DFT results

monoclinic As4O5 (P21/m) by MS0 (remark: doubtful: it includes the strain energy of another functional's geometry) => E_form -1.14 eV per atom
rhombohedral SrCu4P2 (R-3m) by r²SCAN => E_form -0.47 eV per atom
trigonal NbSeSH (P3m1), 3:3 superlattice by HSE06+D3(BJ) => E_form -0.98 eV per atom
monoclinic Cs2Cu3VF12 (C2/m) by r²SCAN+U => E_form -2.52 eV per atom
orthorhombic As2O5 by r²SCANh => E_form -1.22 eV per atom; vs experiment: formation enthalpy -924.9 kJ/mol (orthorhombic, 298.15 K)
triclinic KBiIn2I5Cl (P1) by HSE => E_form -0.86 eV per atom
La3RuSn2 (Pnma) by r²SCAN => E_form -0.73 eV per atom
C54-TiSi2 by r²SCAN => E_form -0.52 eV per atom; vs experiment: formation enthalpy -160 kJ/mol (mass spectrometry)
monoclinic Pd8Ga2As (C2/m) by r²SCAN => E_form -0.48 eV per atom
tetragonal Re2BeB2 (P4/mbm) by r²SCAN => E_form -0.38 eV per atom
triclinic C21H15N3O (P-1) by r²SCAN+rVV10 => E_form -0.02 eV per atom
Yb6LuScO2 (Fm-3m) by rev-vdW-DF2 (remark: doubtful: it includes the strain energy of another functional's geometry) => E_form -1.16 eV per atom
hexagonal Ti4GeC2As (P-6m2) by r²SCAN => E_form -0.95 eV per atom
tetragonal Pt4Zn3In (I4/mmm) by r²SCAN => E_form -0.59 eV per atom
tetragonal YNi4As2 (P42/mnm) by r²SCAN => E_form -0.65 eV per atom
V2Se3S (Pm) by r²SCAN+rVV10 => E_form -0.90 eV per atom